C₂₂H₂₄S₂ in P1̄, #2, P = 1.5 GPa
functional: PET-OMat-S+D3(BJ) (machine-learned potential)
volume: 8.2 Å³ per atom
experiment: C22H24S2 (P-1) at ambient pressure: volume = 9.79 Å³/atom (300 K, diffraction)

NiMoHf₂ in P4/mmm, #123
functional: MACE-MPA-0 (machine-learned potential)
volume: 17.4 Å³ per atom